HSE gives YbSbO₄ (Pnc2, orthorhombic) a volume of 12.5 A^3/atom.

r²SCAN gives ZrNbCN (I4₁md, tetragonal) a softest optical mode frequency at q = 0 (negative if unstable) of 152.4 cm⁻¹.

PBEsol, harmonic gives NaFeF6 (R-3) a lowest Γ-point optical phonon frequency (PBEsol, negative if imaginary) of 62 cm⁻¹, a PBEsol wavenumber of the highest mode at q = 0 with no LO-TO correction of 670 cm⁻¹, a minimum phonon wavenumber over wave vectors that double the unit cell (DFT-PBEsol, negative when imaginary) of 30 cm⁻¹, a GGA-PBEsol frequency of the leading phonon instability (negative, 0 if absent) of 0 cm⁻¹, an upper edge of the PBEsol phonon spectrum of 731 cm⁻¹ and an average phonon frequency (PBEsol) of 299 cm⁻¹.

r²SCAN predicts that CsIn₃GaAs₂ (Imm2, orthorhombic) has a formation enthalpy of -0.31 eV atom⁻¹.

GGA-PBEsol predicts that TiNbGe₂(1 0 0) surface (Cmmm, orthorhombic) (7.2 Å thick layer) has a calculated bandgap energy of 0.00 eV.

r2SCAN, from the Fermi surface gives PtTe2 (P-3m1) a directionally averaged Drude plasma energy of 4.43 eV. In experiments on PtTe2 (P-3m1), the plasma energy is 3.43 eV (in the basal plane, at 10 K, from infrared reflectivity, on a single crystal).

r²SCAN predicts that ScTeCl (Pmmn, orthorhombic) has an ion-clamped dielectric constant of 6.97.

GGA-PBE predicts that Pd₆Ga₂Ge (P6̄2m, hexagonal) has a formation enthalpy of -0.57 eV atom⁻¹.

PET-MAD-S 1.6 (machine-learned potential) gives PbSnSSe (R3m, rhombohedral) a volume of 27.1 A^3/atom.

GGA-PBEsol gives D022 TiAl₃ (I4/mmm, tetragonal) an ab-plane electron-phonon resistivity at 300 K of 9.658 μΩ·cm, a dimensionless electron–phonon coupling λ_el-ph of 0.161 and an electron MFP at 300 K of 15.42 nm. As measured, TiAl3 (I4/mmm) has a resistivity of 20 μΩ cm (film, approximate value).

GGA-PBEsol predicts that Mg3CdTe4 (Cm) has a volume of 33.6 A^3/atom.

r²SCAN gives SrCoRuAs₂ (I4̄m2, tetragonal) a volume of 19.1 A^3/atom.

r²SCAN predicts that K₂Pb₂S₃ (I2₁3, cubic) has a calculated bandgap energy of 1.88 eV.

r2SCAN, Reuss's bound at 300 K gives Mg₃Ni₂₀P₆ (Fm3̄m, cubic) a bulk modulus in the Reuss approximation at T = 300 K from the r2SCAN meta-GGA of 177.8 GPa.

GGA-PBE predicts that RbNa₇Co₂O₆ (C2/m, monoclinic) has a total magnetic moment per atom of 0.00 μ_B/atom.

GGA-PBEsol predicts that InAlP₂ (P4̄m2, tetragonal) (uniaxial strain ∥ [100]: -3.6%) (remark: without LO-TO splitting) has a top zone-centre optical mode of 427 cm⁻¹.

GGA-PBE gives Heusler Rh2ZrSn (Fm-3m) a calculated density of 9.92 g cm⁻³, a formation energy ΔE_cp relative to the most competing phases of -47 meV per atom, a cohesive energy of the solid of 5.94 eV atom⁻¹ and an electronic density of states at the Fermi level N(E_F) of 0.90 per eV per atom.

r2SCAN+rVV10 predicts that BiScTe₃ (C2/m, monoclinic) has a total magnetic moment per atom of 0.00 μ_B/atom.

PET-MAD-S 1.6 (machine-learned potential) predicts that Ta₂WN₃ (P6̄m2, hexagonal) has a volume of 10.5 A^3/atom.

r2SCANh gives BaO (P4/nmm, tetragonal) a volume of 20.4 A^3/atom.

GGA-PBEsol predicts that hexagonal close-packed K (remark: doubtful) has a dimensionless electron–phonon coupling λ_el-ph of 0.126. In experiments on K (Im-3m), the electron–phonon coupling constant is 0.13 (recommended thermodynamic lambda).

r²SCAN predicts that K₂MoO₄ (C2/m, monoclinic) has a stabilization energy due to electron self-trapping of 0.99 eV, a self-trapped electron level depth of 2.27 eV and a Mo-centered electron polaron level depth of 2.27 eV.

PET-OMAD-S (machine-learned potential) gives GaSb a modulus of rigidity (Hill average) of 26.31 GPa, a Hill-averaged Young's modulus of 66.75 GPa, an elastic stiffness coefficient c11 of 71.02 GPa, an elastic stiffness coefficient c12 of 36.56 GPa, an elastic stiffness coefficient c44 of 34.95 GPa and a ν_H of 0.268. As measured, it has a shear modulus of 34 GPa (polycrystal, 298 K), a Young's modulus of 76 GPa (sphalerite), a C11 of 89.7 GPa (single crystal, 298 K, adiabatic), a C12 of 41.2 GPa (302 K, ultrasonic pulse-echo), a C44 of 43.3 GPa (single crystal, 298 K, adiabatic) and a Poisson's ratio of 0.3 (sphalerite).

HSE predicts that KBr₂ (C2/m, monoclinic) has a calculated bandgap energy of 3.10 eV.